Formula	Symmetry	experiment	Functional	Remark	Result
BiSAt	P21/m	-	HLE16	-	mean electronic relative permittivity 6.263; long-wavelength refractive index (mean over directions) 2.503
Y3CoAl	C2/m	-	r2SCAN	-	resistivity times mean free path along worst axis 62.5 ×10⁻¹⁶ Ω m²
ZnCoFe4O8	R3m, rhombohedral	Co0.5Zn0.5Fe2O4 (alloy, Fd-3m): saturation moment per atom = 0.8286 μB (nanostructure, 4 K, VSM to 10 T)	r²SCAN+U	-	magnetisation 0.54 T
Ag2Au2In	C2/c, monoclinic	-	r2SCAN	-	resistivity times mean free path along worst axis 12.9 ×10⁻¹⁶ Ω m²
quadruple perovskite SmCu3Mn4O12	-	-	r²SCAN+U	-	colour CIELAB (L*) 54; colour CIELAB (a*) 3; colour CIELAB (b*) -9; colour CIELAB (C*) 9
LiTh2S3	P-3m1, trigonal	-	r2SCAN	-	energy of formation -1.97 eV/atom
TiIrCuGa	F-43m, cubic	-	r2SCAN	-	interband ε2 (3 eV) 15; interband ε2 (5 eV) 10
amorphous La64Mg29Si7 oxide	-	-	r²SCAN+rVV10	a learned potential made the glass; this method failed its lab check; its conductivities tend to be low	Allen-Feldman thermal conductivity (100 K) 0.428 W/(m K); Allen-Feldman thermal conductivity (150 K) 0.573 W/(m K); Allen-Feldman thermal conductivity (200 K) 0.670 W/(m K); Allen-Feldman thermal conductivity (250 K) 0.734 W/(m K); Allen-Feldman thermal conductivity (400 K) 0.826 W/(m K); Allen-Feldman thermal conductivity (500 K) 0.853 W/(m K)